At the PBEsol level, a (100)-oriented surface of orthorhombic Fe2Co5Si (Pbam, No. 55) (9.6 Å thin film) shows a net spin moment of 1.4 μB/atom.

At the r2SCAN level, triclinic Ba(IO3)2·H2O (P-1, No. 2) shows a net spin moment of 0.0 μB/atom.

According to r2SCAN, cubic Ce2Y2O7 (Fd-3m, No. 227) has a net spin moment of 0.0 μB/atom.

At the r2SCAN+rVV10 level, simple cubic elemental tin shows a net spin moment of 0.0 μB/atom.

At the r2SCAN level, orthorhombic Fe6Pt5Ni (Immm, No. 71) shows a net spin moment of 1.8 μB/atom.

At the r2SCAN+U level, trigonal NaCrVCl6 (P-31c, No. 163) shows a net spin moment of 0.7 μB/atom.

According to r2SCAN+U, trigonal YCu3(OH)6Cl3 (P-3m1, No. 164) has a net spin moment of 0.0 μB/atom.

At the BLYP level, rhombohedral MnRhF6 (R-3, No. 148) (at the lattice parameters of CoRhF6) shows a net spin moment of 0.5 μB/atom.

At the r2SCAN+U level, rutile manganese difluoride shows a net spin moment of 0.0 μB/atom.

At the r2SCAN level, tetragonal CrMn2GeN (P-4m2, No. 115) shows a net spin moment of 0.0 μB/atom.

According to r2SCAN, Cu2C2N3H2Cl2 (Imma) has a net spin moment of 0.1 μB/atom.

In the lab, Fe0.5Co0.5 (Pm-3m) shows a saturation moment per atom of 2.42 μB (magnetization). At the r2SCAN level, monoclinic FeCo (P2_1/m, No. 11) shows a net spin moment of 2.3 μB/atom.

At the r2SCAN+rVV10 level, trigonal SrHgPaBr6 (P-31c, No. 163) shows a net spin moment of 0.1 μB/atom.

At the r2SCANh level, monoclinic LaNiO2 (C2/m, No. 12) shows a net spin moment of 0.0 μB/atom.

According to r2SCAN+U, tetragonal NaBiCu2F8 (I422, No. 97) has a net spin moment of 0.0 μB/atom.

According to r2SCAN, tetragonal ScZrSn (P4/nmm, No. 129) has a net spin moment of 0.0 μB/atom.